{"formula": "OsTe₂", "sg": "Pa3̄, cubic", "xc": "a learned potential, Reuss's bound at 300 K, on a structure that the potential relaxed and DFT didn't", "MLFF Reuss bound on the bulk modulus at T = 300 K [GPa]": 144.2}
{"formula": "K₂Ba₂Pt", "sg": "P3m1, trigonal", "xc": "r2SCAN+rVV10", "photon-energy span of the hyperbolic band [eV]": 0.00, "CIE 1976 a,b chroma": 31, "L*": 66, "color coordinate a*": 11, "b* component in CIE L*a*b* color space": 29, "lowest principal plasma energy [eV]": 2.01}
{"formula": "beta-cristobalite SiO2", "sg": "I-42d", "xc": "PBE0@PBE", "calculated Eg (direct) [eV]": 8.493, "experimental value": "SiO2 (P42/mnm): optical gap = 8.75 eV (single crystal, 290 K, optical absorption threshold)"}
{"formula": "RbCoF4", "sg": "C2/c", "xc": "r2SCAN+U", "V/N [Å³/atom]": 14.8}
{"formula": "ZrTiSe₄S₂", "sg": "Pm, monoclinic", "xc": "vdW-DF-cx", "exfoliation energy [meV/Å²]": 24.4}
{"formula": "Sr₂CaAl₃", "sg": "R3̄m, rhombohedral", "xc": "r²SCAN", "E_f [eV atom⁻¹]": -0.11}
{"formula": "VCoB", "sg": "Pnma", "xc": "PBEsol", "total magnetic moment per atom [μB per atom]": 0.00}
{"formula": "Li₂RuN", "sg": "P6/mmm, hexagonal", "xc": "PBE", "total magnetic moment per atom [μB per atom]": 0.00}
{"formula": "Ti₃AlGe", "sg": "Pm3̄m, cubic", "xc": "PBEsol", "isotropic Poisson ratio (VRH)": 0.308}
{"formula": "NaAsF₆", "sg": "Fm3̄m, cubic", "xc": "r²SCAN", "E_f [eV atom⁻¹]": -2.55}
{"formula": "NaAuS", "sg": "Cmcm, orthorhombic", "xc": "r2SCAN+rVV10", "density ρ [g cm⁻³]": 6.25, "energy above the convex hull of competing phases [meV/atom]": 31, "cohesive energy per atom [eV atom⁻¹]": 3.39}
{"formula": "α-GeTe", "sg": "R3m, rhombohedral", "case": "under biaxial strain of -1% in the (0001) plane", "xc": "PET-OMAD-S (machine-learned potential)", "strain energy Es [meV/atom]": 1.192, "average in-plane normal stress (+ tensile, − compressive) [GPa]": -0.743}
{"formula": "SrBe₂S₃", "sg": "Cmcm, orthorhombic", "xc": "r2SCAN+rVV10", "V/N [Å³/atom]": 18.5}
{"formula": "B₄N₂AsP", "sg": "P1, triclinic", "xc": "revPBE+D3(BJ)", "remark": "doubtful: it includes the strain energy of another functional's geometry", "E_f [eV atom⁻¹]": -0.20}
{"formula": "Lu₂Y₂Hf₃O₁₂", "sg": "P1̄, triclinic", "xc": "PBE", "calculated minimum direct energy gap [eV]": 4.51}
{"formula": "NaCuTe", "sg": "P4/nmm, tetragonal", "xc": "r2SCAN+rVV10", "V/N [Å³/atom]": 22.1, "experimental value": "volume = 22.73 Å³/atom (diffraction)"}
{"formula": "marcasite-type RuSb2", "sg": "Pnnm", "xc": "r²SCAN", "V/N [Å³/atom]": 21.5, "experimental value": "volume = 21.05 Å³/atom (diffraction)"}
{"formula": "Li₂SrBi₂", "sg": "P4/nmm, tetragonal", "xc": "r2SCAN+rVV10", "lowest principal plasma energy [eV]": 0.79, "solar absorptance αs (flat surface) [%]": 46}
{"formula": "Na2CdSe2", "sg": "Pnma", "xc": "r2SCAN+rVV10", "density ρ [g cm⁻³]": 4.35, "energy above the convex hull of competing phases [meV/atom]": 2, "cohesive energy per atom [eV atom⁻¹]": 2.87}
{"formula": "AlB2-type VB₂", "case": "P = 15 GPa", "xc": "PBEsol", "a [angstrom]": 2.942, "unit-cell edge length c [angstrom]": 2.929, "density ρ [g cm⁻³]": 5.489, "mean nearest-neighbour distance [angstrom]": 1.880, "minimum distance from V to its nearest neighbors [angstrom]": 2.243, "largest V–ligand distance in the first coordination shell [angstrom]": 2.243, "experimental value": "VB2 (P6/mmm) at ambient pressure: a = 2.99, c = 3.054 Å (polycrystal, X-ray diffraction); VB2 (hexagonal, P6/mmm) at ambient pressure: density = 5.1 g/cm³ (X-ray)"}
{"formula": "Mg2AlB2", "sg": "P-6m2", "xc": "r²SCAN", "density ρ [g cm⁻³]": 2.41, "energy above the convex hull of competing phases [meV/atom]": 38, "cohesive energy per atom [eV atom⁻¹]": 3.96, "electronic density of states at the Fermi level N(EF) [per eV per atom]": 0.24}
{"formula": "hexagonal La₂O₂S", "case": "under biaxial strain of +0.8% in the (0001) plane", "xc": "r²SCAN", "a [angstrom]": 4.087, "unit-cell edge length c [angstrom]": 6.907, "density ρ [g cm⁻³]": 5.682, "mean nearest-neighbour distance [angstrom]": 2.529, "minimum distance from La to its nearest neighbors [angstrom]": 2.397, "largest La–ligand distance in the first coordination shell [angstrom]": 2.443, "experimental value": "La2O2S (A-type rare earth oxide, P-3m1): a = 4.051, c = 6.943 Å; unstrained La2O2S (hexagonal, P-3m1): density = 5.81 g/cm³"}
{"formula": "AlCl₃O₃", "sg": "P6₃/m, hexagonal", "xc": "r2SCAN+D4", "V/N [Å³/atom]": 19.6}
{"formula": "VZrTi₂N₄", "sg": "P4/mmm, tetragonal", "xc": "TPSS", "remark": "doubtful: it includes the strain energy of another functional's geometry", "E_f [eV atom⁻¹]": -1.55}